Simulation summary

In experiments on Ni2TiIn (Fm-3m), the formation enthalpy is -0.295 eV per atom (by high-temperature direct reaction calorimetry). We ran DFT (r2SCAN) on Ni2TiIn [Fm-3m] and found that its formation energy is -0.37 eV per atom.
When Ca3RuO6 [R-3] (at 300 K) is calculated with DFT (r2SCAN), the cubic forces at classical thermal displacements percent of harmonic is 16, the four phonon percent of heat carrying phonons scattering is 3 and the tunnelling percent of conductivity is 7.